DFT results

With r2SCAN meta-GGA, we obtain for orthorhombic BaSiN₂ (Cccm, No. 66) a formation energy of -1.31 eV per atom.
With DFT-LDA, we obtain for GaAlSb2 (P-4m2) a hole mass (harmonic mean over directions) of 0.097 m_e.
With r2SCAN meta-GGA, we obtain for hexagonal PbKSb (P6₃/mmc, No. 194) a density of 6.23 g/cm³, an energy above competing phases of 83 meV/atom and a cohesive energy of 2.43 eV/atom.
Calculations on NaAu2Al (P63/mmc) with r²SCAN+rVV10 yield a density of 9.82 g/cm³, an energy above competing phases of 61 meV/atom, a cohesive energy of 3.43 eV/atom and a states at Fermi level of 0.38 per eV per atom.
Calculations on rhombohedral Zn₃Au₅MnMg (R3m, No. 160) with r2SCAN meta-GGA yield a formation energy of -0.32 eV per atom.
Calculations on Nb2SeS3 (P-3m1) (wavelength: 633, thickness: 200) with DFT (PBEsol) yield a yellowness b* of 9, a chroma C* of 12, a share of sunlight that a flat surface absorbs of 55 %, a transmittance of daylight through a film 200 nm thick of 0.0 %, a width of the hyperbolic range of photon energy of 0.00 eV and a contrast of the reflectance between polarisations at 633 nm of 24 points.
With r²SCAN+rVV10, we obtain for trigonal CrCoO₄H₂ (P3̄m1, No. 164) a volume of 7.9 Å³ per atom.
Calculations on PbMgO3 (R-3) with r²SCAN+rVV10 yield a density of 7.69 g/cm³ and a cohesive energy of 4.52 eV/atom.
With a learned potential, harmonic, on a structure that the potential relaxed and DFT didn't, we obtain for rhombohedral NbKBr₆ (R3̄, No. 148) (element: K) a lowest optical phonon at Γ (negative if imaginary) by a learned potential of 39 cm⁻¹, a highest phonon at Γ without the LO shift by a learned potential of 239 cm⁻¹, a lowest phonon among the waves that double the cell (negative if imaginary) by a learned potential of -15 cm⁻¹, a most imaginary phonon (negative, or 0 if there is none) by a learned potential of -15 cm⁻¹ and a top of the phonon spectrum by a learned potential of 289 cm⁻¹.
With r2SCAN meta-GGA, we obtain for MgBC (P-6m2) a width of the clear window above the lowest plasmon of 0.00 eV, a width of the hyperbolic range of photon energy of 0.00 eV, a chroma C* of 22, a lightness L* of 97, a redness a* of -8 and a yellowness b* of 21.
With r²SCAN+U, we obtain for trigonal Co₃CsO₆ (P3̄1m, No. 162) a formation energy of -1.24 eV per atom.
With revPBE, we obtain for aluminum arsenide (-1.6% [001] uniaxial strain) a volume of 23.7 Å³ per atom. In experiments on unstrained AlAs (F-43m), the volume is 22.67 Å³/atom (diffraction).
With PW91, we obtain for hexagonal AlMo₂N (P6₃/mmc, No. 194) a density of states within about 0.2 eV of the Fermi level of 0.791 states/eV per atom.
With DFT (PBEsol), we obtain for orthorhombic Mo₂WTa (Cmm2, No. 35) a resistivity at 300 K of 5.1 μΩ cm.
With PBEsol with the coupling to phonons, we obtain for Ac2RhTl4In4 (P4/mmm) a Sommerfeld coefficient γ of 13.68 mJ/(mol K²).
With r²SCAN, for one domain at 0 K, we obtain for trigonal MgSrAsH (P3m1, No. 156) a size of the longitudinal piezoelectric coefficient d along c of 70.8 pC/N.